First-principles data

Formula; Symmetry; Case; Method; Remark; Total (electronic + ionic) dielectric constant; lab value
Dy2O2S; P-3m1; -; r2SCAN; -; 13; -
tetragonal scheelite bismuth orthovanadate; -; -; r²SCAN+rVV10; -; 58; BiVO4 (monoclinic scheelite): static permittivity = 68 (ceramic, at microwave frequency)
ZnWO4 (zinc tungsten oxide); I41/a; -; PBEsol; -; 29; ZnWO4 (P2/c): static permittivity = 15 (microwave permittivity)
ordered Mg0.5Cd0.5S0.25Te0.75; Cm; under biaxial strain of -3.6% in the (001) plane; r2SCAN; -; 9; -
ordered Mg0.75Cd0.25Te0.25S0.75; R3m; +1% [11-20] uniaxial strain, lateral dimensions fixed; r2SCAN; -; 8; -
Rb2ZnH4; Pnma; -; r2SCAN; -; 7; -
Sn2O3 (ditin trioxide); P21/c; constrained to the Pb2O3 lattice; PBEsol; -; 22; -
Ba2AsF7; C2/c; -; r2SCAN; -; 13; -
Cu4PtO5; P2/m; -; r²SCAN and HSE06; -; 8; -
Cu2SO4 (cuprous sulfate); C2/c; -; r2SCAN; -; 7; -
Li2BaTiO4; I-42m; uniaxial [001] strain of -0.75%; PBEsol; -; 11; -
TiSiO4 (titanium orthosilicate); Cmmm; -; PBEsol; doubtful; 130; Ti0.5Si0.5O2 (alloy): static permittivity = 23 (sol-gel film calcined at 600 C, 0.5 kHz to 13 MHz, approximate)
Fe2P2O7; P-1; -; r²SCAN+U and HSE06; -; 10; -
YCu3(OH)6Cl3; P-3m1; -; r²SCAN and HSE06; -; 14; -
RbK2P; Fm-3m; -; r2SCAN; -; 16; -
MgInGaF6; P312; -; r2SCAN; -; 12; -